We ran HSE06 on Cu3Mn4ThO12 (Im-3) and found that its sizes of the largest moments within atomic spheres (Mn) is 3.15 μB and its sizes of the largest moments within atomic spheres (Cu) is 0.72 μB.
When C3H7NO7Zn (P2_12_12_1) is calculated with r2SCAN+rVV10, the volume is 9.8 Å³ per atom. Experimentally, it has a volume of 10.19 Å³/atom (293 K, diffraction).
We ran TM on wurtz-stannite Cu2FeSiS4 (parallel (FM) spin order) and found that its net moment is 0.50 μB per atom.
We ran r²SCAN on La2Y3Rh2 (C2/m) and found that its bulk modulus is 44 GPa.
When HgPb4SSe4 (I4/m) is calculated with HLE17, the mean electron mass is 0.23 electron masses.
When BaZnAm2S5 (I4/mcm) is calculated with r²SCAN, the quadrupole coupling size (Zn) is 8.57 MHz and the highest NQR line (Zn) is 2.57 MHz.
We ran PBEsol on Li7Mg5Ni4Ag2 (Cm) (+0.5% biaxial strain in the (001) plane) and found that its density of states within about 0.4 eV of the Fermi level is 0.417 states/eV per atom, its energy relative to the unstrained cell is 0.247 meV/atom and its mean in-plane stress, positive in tension is 0.537 GPa.
When Sc on Mg's site in La3MgAlS7 (P63) (in the growth that favours it most) is calculated with r2SCAN with HSE06 band edges, the formation energy with Fermi level at valence band top (charge +1) is -2.23 eV, the formation energy with Fermi level at valence band top (charge 0) is 0.44 eV and the formation energy with Fermi level at valence band top (charge -1) is 3.80 eV.
We ran r²SCAN on Mg2AuAg (Fm-3m) and found that its lattice constant a is 6.559 Å, its density is 8.319 g/cm³ and its mean distance to the nearest neighbour is 2.840 Å.
We ran HSE06+SOC on electrons in La2GeI2 (R-3m) and found that its Seebeck coefficient at 300 K (doping 1e+18 per cm³) is -575 μV/K, its Seebeck coefficient at 300 K (doping 1e+19 per cm³) is -377 μV/K, its Seebeck coefficient at 300 K (doping 1e+20 per cm³) is -181 μV/K and its Seebeck coefficient at 300 K (doping 1e+21 per cm³) is -31 μV/K.
When an I-42d CdGeAs2 (101)/I-42d AgGaSe2 (101) junction, fit 2 is calculated with r2SCAN+rVV10, the work of separation is 0.78 J/m² and the shortest distance across is 2.56 Å.
When D0a NbNi3 (+1.5% [010]/[100] shear strain) is calculated with r²SCAN, the mean distance to the nearest neighbour is 2.503 Å, the shortest distance from Ni to its first shell of neighbours is 2.492 Å and the longest distance from Ni to its first shell of neighbours is 2.688 Å.
We ran r2SCAN+U on the (1-10) surface of Nd8Cr7IrO24 (P-1) and found that its surface energy is 1.71 J/m².
We ran PET-OMat-S (machine-learned potential) on NbVCrCo (I4/mmm) and found that its bulk modulus is 191 GPa.
When a P4/mmm MnGa (110)/F-43m AlP (110) junction, fit 2 is calculated with r2SCAN+rVV10, the shortest distance across is 2.34 Å and the interface dipole is -0.180 eV.
When Rb3Li2F5 (I4/mmm) is calculated with r²SCAN, the electrons per atom (filled shells, Rb 4p) is 6.0, the band centre from the valence band top (filled shells, Rb 4p) is -7.30 eV, the electrons per atom (filled shells, F 2p) is 5.8 and the band centre from the valence band top (filled shells, F 2p) is -0.74 eV.
When Ca4As2HBr (R3m) (R3m ordering, 20% unlike pairs) is calculated with PET-OMat-S (machine-learned potential), the volume is 26.7 Å³ per atom.
We ran PBEsol on KLi2F3 (Immm) (+0.8% biaxial strain in the (010) plane) and found that its lowest optical phonon at the zone centre (negative if imaginary) is 121.3 cm⁻¹.
When Si(SO4)2 (C2/m) (at T = 300 K) is calculated with r2SCAN+rVV10, the lattice thermal conductivity is 6.5 W/(m K), the isotopically pure lattice thermal conductivity is 6.5 W/(m K), the lattice thermal conductivity in 100 nm grains is 5.5 W/(m K), the lattice thermal diffusivity is 3.1 mm²/s, the isochoric heat capacity is 2.08 MJ/(m³ K) and the heat capacity weighted anharmonic linewidth percent of frequency is 2.4.
We ran r²SCAN on Ca2NiAu3Ga4 (P-4m2) and found that its mean Bader charge (Ca) is 1.45 e, its mean Bader charge (Ni) is -0.31 e, its mean Bader charge (Au) is -1.23 e and its mean Bader charge (Ga) is 0.27 e.
When Mg9InBi2 (P4/mmm) is calculated with r²SCAN, the states at the Fermi level per eV per atom of its element (In 5s) is 0.035, the states at the Fermi level per eV per atom of its element (In 5p) is 0.67, the states at the Fermi level per eV per atom of its element (Bi 6s) is 0.019 and the states at the Fermi level per eV per atom of its element (Bi 6p) is 0.30.
When BaHf2N3 (P-3m1) is calculated with r²SCAN, the shear modulus is 120 GPa and the Young's modulus is 291 GPa.
We ran r2SCAN+rVV10 on C11H11NO3 (P-1) and found that its bulk modulus is 14 GPa.
We ran r²SCAN on Ag2InGa6 (C2/m) and found that its unscreened plasma energy of free electrons is 6.83 eV, its least unscreened plasma energy over polarisations is 6.00 eV, its lowest plasmon is 12.19 eV, its plasmonic quality −ε1/ε2 at 633 nm is 1.0, its sunlight absorbed by an opaque piece is 19 % and its daylight through a 10 nm film is 11 %.
We ran r2SCAN+rVV10 on Cs2AgSnCl6 (I4/mmm) and found that its mean Bader basin volume (Cs) is 37.4 Å³, its mean Bader basin volume (Ag) is 17.6 Å³, its mean Bader basin volume (Sn) is 16.6 Å³ and its mean Bader basin volume (Cl) is 30.2 Å³.
We ran r2SCAN+rVV10 on Ba2LaTe3 (P-3m1) and found that its bulk modulus is 41 GPa.
When I41md NbP(001) on P21/c ZrO2(11-1) is calculated with r2SCAN+rVV10, the shortest distance across is 2.11 Å.
When holes in TeO2 (Ima2) is calculated with HSE06+SOC, the Seebeck coefficient at 900 K (doping 1e+18 per cm³) is 782 μV/K, the Seebeck coefficient at 900 K (doping 1e+19 per cm³) is 583 μV/K, the Seebeck coefficient at 900 K (doping 1e+20 per cm³) is 385 μV/K and the Seebeck coefficient at 900 K (doping 1e+21 per cm³) is 190 μV/K.
We ran r²SCAN on NiPtCu3 (Pnma) and found that its site moments (Ni) is 0.49 μB and its site moments (Pt) is 0.03 μB.
When TaMnRuAl (F-43m) is calculated with r²SCAN, the calculated band gap is 0.00 eV.
We ran r²SCAN on LaAuO2 (P6_3/mmc) and found that its energy of formation is -2.37 eV per atom.
When Cu3Au-type PtCu3 (at T = 600 K) is calculated with r²SCAN, the frequency below which heat is carried (50%) is 74 cm-1 and the frequency below which heat is carried (90%) is 165 cm-1.